First-principles data

In<sub>2</sub>SiTe<sub>6</sub> (space group No. 15), n-type carriers by r2SCAN + spin-orbit coupling (remark: The undoped crystal's own electrons and holes change the coefficient by 10 μV/K or more up to 10¹⁹ per cm³ at 900 K, and the second set's often at heavier doping and lower temperature too. Those values hang on the gap, and on giving electrons and holes the same relaxation time. r2SCAN usually makes a gap too narrow. HSE06 gives these bands a gap of 1.22 eV) -> Seebeck coefficient S at T = 300 K and doping concentration 1e+18 cm⁻³ -557 uV/K, Seebeck coefficient S at T = 300 K and doping concentration 1e+19 cm⁻³ -359 uV/K, Seebeck coefficient S at T = 300 K and doping concentration 1e+20 cm⁻³ -172 uV/K, Seebeck coefficient S at T = 300 K and doping concentration 1e+21 cm⁻³ -28 uV/K
FeNi<sub>2</sub>Ga<sub>3</sub> (space group No. 123) by r2SCAN meta-GGA -> closest Ni–Ga contact distance 2.49 Å, closest Fe–Ga contact distance 2.59 Å
Ag<sub>3</sub>Sc(AsO<sub>4</sub>)<sub>2</sub> (space group No. 12) by r2SCAN meta-GGA -> bulk/shear modulus ratio 5.37, P-wave velocity V<sub>P</sub> 4.65 km s⁻¹, shear wave velocity 1.80 km s⁻¹, Debye velocity 2.04 km s⁻¹, Debye temperature T<sub>D</sub> 255 K, amorphous limit of the lattice thermal conductivity 0.81 W/m-K
ScInF6 (space group R-3, #148), electrons by HSE06 + spin-orbit coupling -> Seebeck coefficient S at T = 300 K and doping concentration 1e+18 cm⁻³ -443 uV/K, Seebeck coefficient S at T = 300 K and doping concentration 1e+19 cm⁻³ -250 uV/K, Seebeck coefficient S at T = 300 K and doping concentration 1e+20 cm⁻³ -91 uV/K, Seebeck coefficient S at T = 300 K and doping concentration 1e+21 cm⁻³ -33 uV/K
Sc<sub>2</sub>MgPd<sub>3</sub> (space group No. 123) by r2SCAN meta-GGA -> cell volume per atom 17.2 A^3/atom
ferrous titanate (space group No. 63) by r2SCAN+U -> cell volume per atom 14.8 A^3/atom [lab value: FeTiO3 (R-3): volume 10.53 Å³/atom (diffraction)]
Cs<sub>3</sub>Cr<sub>2</sub>I<sub>9</sub> (space group No. 194) by r2SCAN+U+rVV10 -> magnitude of m<sub>s</sub>(Cr) with SOC 3.19 μB
Ac<sub>3</sub>NpO<sub>7</sub> (space group No. 63) by r2SCAN+U -> Np 5f orbital occupancy per atom 3.6, neptunium 5f band centre (filled states only, valence band top at zero) -1.65 eV, O 2p orbital occupancy per atom 4.6, oxygen 2p band centre (filled states only, valence band top at zero) -2.73 eV
Na<sub>2</sub>Pt(BO<sub>3</sub>)<sub>2</sub> (space group No. 148) by HSE06 hybrid DFT -> calculated band gap E<sub>g</sub> 3.91 eV
TlGaGeF<sub>6</sub> (space group No. 5) by r2SCAN meta-GGA -> principal EFG component V<sub>zz</sub> at the Tl site -8.51 ×10²¹ V/m², EFG asymmetry (Tl) 0.60, principal EFG component V<sub>zz</sub> at the Ga site 9.05 ×10²¹ V/m², EFG asymmetry (Ga) 0.11, magnitude of C<sub>Q</sub>(Ga) 37.4 MHz, highest pure quadrupole resonance frequency of gallium 18.7 MHz
Nb<sub>3</sub>Ru<sub>2</sub>Mo<sub>3</sub> (space group No. 71) by r2SCAN+rVV10 -> cell volume per atom 15.8 A^3/atom
germanium(IV) sulfide (space group No. 137), N<sub>S</sub>, in the growth that favours it most by r2SCAN+rVV10 with HSE06 band edges -> formation energy ΔE<sub>f</sub> with the Fermi level at the center of the bandgap 2.63 eV
τ-manganese aluminum (space group No. 123) by r2SCAN meta-GGA -> percentage lattice strain Δa/a at 1% volume dilatation 0.25, percent c-axis strain at 1% volumetric strain 0.51
BaSr<sub>4</sub>In<sub>5</sub> (space group No. 123) by r2SCAN meta-GGA -> G 20.3 GPa, Young's modulus 48.3 GPa, transverse contraction ratio 0.19, D<sub>calc</sub> 5.07 g/cm^3, bulk modulus B 26.0 GPa, universal elastic anisotropy (A<sub>U</sub>) 0.67
TaAs<sub>2</sub>(20-1)/InSe(0001) [P-6m2] interface, coincidence cell 2 by r2SCAN+rVV10 (remark: this method failed a lab check: work of separation) -> work of separation 0.296 J m-2
Bi2Te (space group I41/amd) by r2SCAN+rVV10 (remark: metallic, and in good metals electrons carry most of the heat) -> bulk/shear modulus ratio 2.29, P-wave velocity V<sub>P</sub> 3.00 km s⁻¹, shear wave velocity 1.58 km s⁻¹, Debye velocity 1.76 km s⁻¹, Debye temperature T<sub>D</sub> 161 K, amorphous limit of the lattice thermal conductivity 0.32 W/m-K
TlCrS2 (space group P21/m) by r2SCAN meta-GGA -> principal EFG component V<sub>zz</sub> at the Tl site -14.6 ×10²¹ V/m², EFG asymmetry (Tl) 0.08, principal EFG component V<sub>zz</sub> at the Cr site 0.87 ×10²¹ V/m², EFG asymmetry (Cr) 0.28, magnitude of C<sub>Q</sub>(Cr) 3.14 MHz, highest pure quadrupole resonance frequency of chromium 1.59 MHz
Sc<sub>6</sub>As<sub>5</sub>Se (space group No. 12) by DFT (PBEsol) (remark: without LO-TO splitting) -> highest phonon wavenumber at q = 0 (without LO–TO splitting) 279 cm-1
HfZr<sub>3</sub>Co<sub>4</sub>Ni<sub>4</sub>In<sub>4</sub> (space group No. 215) by PBEsol+DMFT -> calculated band gap E<sub>g</sub> 0.00 eV
WFe<sub>2</sub>Pt (space group No. 119) by r2SCAN meta-GGA -> total magnetic moment per atom 0.96 μ_B/atom
ZnCr<sub>2</sub>O<sub>4</sub>(111)/Al<sub>4</sub>C<sub>3</sub>(0001) interface by r2SCAN+rVV10 -> work of separation 0.675 J m-2, shortest distance across the interface 1.77 Å, interfacial dipole shift 0.593 eV
EuRh<sub>2</sub>Ge<sub>2</sub> (space group No. 139) by r2SCAN meta-GGA -> unscreened intraband plasma energy 3.77 eV, minimum principal-axis bare plasma energy ħω_p,min 3.26 eV, lowest plasmon energy 14.20 eV, absorptance averaged over the solar spectrum in the opaque limit 46 %, visible light transmittance of a 10 nm film 33 %, width of the energy range where the principal components of Re ε differ in sign 0.00 eV
Yb<sub>2</sub>AlSi<sub>2</sub> (space group No. 127) by r2SCAN meta-GGA -> plasma frequency 2.66 eV, r.m.s. Fermi speed 2.47 ×10⁵ m/s, ρλ 18.8 ×10⁻¹⁶ Ω m², lowest plasma frequency ω<sub>p</sub> 2.62 eV, largest intraband plasma frequency 2.68 eV, ρλ along the most favorable axis 18.1 ×10⁻¹⁶ Ω m²
Y<sub>2</sub>Ga<sub>3</sub>Al<sub>3</sub> (space group No. 47) by r2SCAN meta-GGA -> imaginary part of the interband dielectric function at 3 eV 16, imaginary part of the interband dielectric function at 5 eV 7.2
MnAg4Au5 (space group P4/mmm) by r2SCAN meta-GGA -> maximum sphere-projected spin moment 4.28 μB
NpCl6 (space group R-3) by r2SCAN+rVV10 -> closest Np–Cl contact distance 2.45 Å
pseudowollastonite-type barium metagermanate (space group No. 15) by r2SCAN meta-GGA -> formation energy relative to the convex hull 0.0 meV/atom, cohesive energy 5.39 eV per atom, D<sub>calc</sub> 4.68 g/cm^3 [lab value: BaGeO3 (hexagonal): density 4.73 g/cm³]
Y<sub>3</sub>RuPt<sub>2</sub> (space group No. 65) by r2SCAN meta-GGA -> plasma frequency 4.58 eV, r.m.s. Fermi speed 5.97 ×10⁵ m/s, ρλ 15.1 ×10⁻¹⁶ Ω m², lowest plasma frequency ω<sub>p</sub> 4.14 eV, largest intraband plasma frequency 5.21 eV, ρλ along the most favorable axis 11.0 ×10⁻¹⁶ Ω m²
PtAlTe<sub>4</sub> (space group No. 12) by r2SCAN+rVV10 -> imaginary part of the interband dielectric function at 3 eV 11, imaginary part of the interband dielectric function at 5 eV 9.4
Zn<sub>2</sub>Ge<sub>2</sub>As<sub>3</sub>P (space group No. 5) by HSE06 + spin-orbit coupling -> undoped electrical conductivity over relaxation time at 900 K 0.0019 ×10¹⁸ per Ω m s
Cs<sub>2</sub>U<sub>3</sub>Po<sub>2</sub>O<sub>14</sub> (space group No. 2) by r2SCAN meta-GGA -> principal EFG component V<sub>zz</sub> at the Cs site -4.99 ×10²¹ V/m², EFG asymmetry (Cs) 0.30, magnitude of C<sub>Q</sub>(Cs) 0.413 MHz, highest pure quadrupole resonance frequency of cesium 0.088 MHz, principal EFG component V<sub>zz</sub> at the Po site -74.7 ×10²¹ V/m², EFG asymmetry (Po) 0.28
Bi<sub>2</sub>TeO<sub>6</sub> (space group No. 64), at 6 GPa by r2SCAN meta-GGA -> CBM effective mass 0.50 m₀